DFT results

C2H9BKN [P21/c], S on N's site; HSE06; (+1/0) charge transition level above the VBM: 2.82 eV; (+1/0) charge transition level below the CBM: 2.20 eV; (0/−1) charge transition level above the VBM: 3.05 eV; (0/−1) charge transition level below the CBM: 1.97 eV
CoMo2Ru3 [P-6m2, hexagonal]; PBEsol; net magnetic moment μ: 0.25 μB per atom
B2 VRu [Pm-3m], at 600 K; r²SCAN; cubic anharmonic force as a percentage of the harmonic force at classical thermal displacements: 20; percentage contribution of four-phonon processes to the scattering of heat-carrying phonons: 18; percentage of κ_lat carried by phonon coherences: 2
fcc nickel(100)/tetragonal praseodymium oxychloride (001) stack; r²SCAN+rVV10; smallest cross-interface atomic separation: 2.35 angstrom; interfacial dipole shift: 0.72 eV
YPd2Ga [P6_3/mmc, hexagonal]; r²SCAN; reflectance at 450 nm: 37 %; reflectance at 550 nm: 47 %; reflectance at 633 nm: 67 %; reflectance at 650 nm: 68 %
ferruccite (NaBF4) [Cmcm, orthorhombic]; r²SCAN; electron band mass: 0.64 m₀
CsICl4 [C2/c, monoclinic]; r²SCAN+rVV10; electron band mass: 2.90 m₀
Ca2PtCu3Al4 [P-4m2, tetragonal]; r²SCAN; number of electrons in occupied 5d states per Pt atom: 9.1; Pt 5d-band center vs. E_F (occupied states): -3.89 eV; number of electrons in occupied 3d states per Cu atom: 9.7; Cu 3d-band center vs. E_F (occupied states): -3.45 eV; number of electrons in occupied 3p states per Al atom: 2.6; Al 3p-band center vs. E_F (occupied states): -2.79 eV
anti-K2NiF4-type Ba4Sb2O, valence-band holes; HSE06 with spin–orbit coupling; maximum S²σ/τ at room temperature: 4.3 ×10¹⁰ W/(m K² s); maximum S²σ/τ at 600 K: 9.4 ×10¹⁰ W/(m K² s); maximum S²σ/τ at 900 K: 15 ×10¹⁰ W/(m K² s)
C12H20N2O2 [C2/c, monoclinic]; r²SCAN+rVV10; elastic stiffness C11: 16.6 GPa; elastic stiffness C12: 5.7 GPa; elastic stiffness C13: 8.5 GPa; elastic stiffness C22: 20.9 GPa; elastic stiffness C23: 8.0 GPa; elastic stiffness C33: 18.6 GPa
K2Al2P2S [C2/m, monoclinic]; LAK; calculated bandgap energy: 2.76 eV
corundum-type In2O3 [R-3c]; HSE06; calculated bandgap energy: 2.78 eV; vs lab value: band gap = 3.0 eV (corundum type, approximate)
K3(B12H12)Br [R-3m, rhombohedral], conduction-band electrons; r²SCAN with spin–orbit coupling; S at carrier concentration 1e+18 cm⁻³ and T = 600 K: -479 μV/K; S at carrier concentration 1e+19 cm⁻³ and T = 600 K: -284 μV/K; S at carrier concentration 1e+20 cm⁻³ and T = 600 K: -114 μV/K
C5H4NO3PSn [P2_1/c, monoclinic]; r²SCAN+rVV10; number of electrons in occupied 2p states per O atom: 5.0; centroid of the occupied O 2p PDOS (E_VBM = 0): -3.50 eV
Mg2HfTiN4 [P2/m, monoclinic]; r²SCAN; electron band mass: 0.49 m₀
CrAu3 [Pm-3m, cubic]; vdW-DF2; calculated bandgap energy: 0.00 eV
Y3CuAl3Si2 [P-62m, hexagonal]; r²SCAN; elastic stiffness C11: 149 GPa; elastic stiffness C12: 59.7 GPa; elastic stiffness C13: 60.4 GPa; elastic stiffness C33: 177 GPa; elastic stiffness C44: 90.4 GPa
BiInO3 [Pcca, orthorhombic]; r²SCAN; electric field gradient V_zz at Bi: -34.6 ×10²¹ V/m²; asymmetry parameter of the electric field gradient at Bi: 0.32; abs(C_Q) for Bi: 353 MHz; highest NQR transition frequency for Bi: 58.3 MHz; electric field gradient V_zz at In: -4.98 ×10²¹ V/m²; asymmetry parameter of the electric field gradient at In: 0.34
B20 RhSi [P213]; r²SCAN; bare plasma frequency ω_pl: 1.44 eV; r.m.s. Fermi speed: 2.85 ×10⁵ m/s; ρ·λ: 77.2 ×10⁻¹⁶ Ω m²; vs lab value: plasma energy = 1.39 eV (Drude fit to the optical conductivity from reflectivity)
ErSi2 [P6/mmm]; r²SCAN; spectral extent of optical hyperbolicity: 0.00 eV; mean imaginary dielectric constant ε₂ due to interband transitions at wavelengths of 800 to 2500 nm: 32
hexagonal BiPO4 [P3121]; r²SCAN; longitudinal piezoelectric e constant maximised over direction: 1.45 C/m2; maximum d_33 over all directions: 20.6 pC/N; largest piezoelectric shear constant d: 41.5 pC/N; magnitude of the hydrostatic piezoelectric coefficient d_h: 0.0 pC/N; max. longitudinal piezo voltage constant g: 82.6 mV m/N; largest electromechanical coupling k_t²: 9.3 %
YBi7Mo4O24 [P1, triclinic]; Meep, on r²SCAN with the gap of HSE06; metalens zone efficiency at 633 nm: 54 %
2H-WSe2, substitutional vanadium on the W site; r²SCAN+rVV10 with HSE06 band edges; number of unpaired electrons in the 0 charge state: 1; number of unpaired electrons in the -1 charge state: 0.00
LaGeTe3 [P-31m, trigonal], on the lattice of LaSiTe3; MGGAC; calculated bandgap energy: 1.21 eV